Al$_{2}$CF$_{2}$ (P$\bar{3}$m1) was studied in r2SCAN (remark: without LO-TO splitting), where its top optical phonon equals 810 cm-1.

Measurements on TaON (P21/c) find a volume of 10.66 Å³/atom (diffraction). Within r2SCAN+D4, β-tantalum oxynitride (P2$_{1}$/c) is found to have a volume of 10.6 Å³/atom.

ilmenite-type ZnSiO3 (R-3) (at 300 K) was studied in r2SCAN, where its median free path (heat carriers) equals 48 nm, its median speed (heat carriers) equals 4.5 km/s and its median lifetime (heat carriers) equals 9.4 ps.

Within r2SCAN, RhCa$_{2}$H$_{5}$ (I4mm) is found to have a hole mass (in the ab plane) of 1.9 m_e and a hole mass (along c) of 1.2 m_e.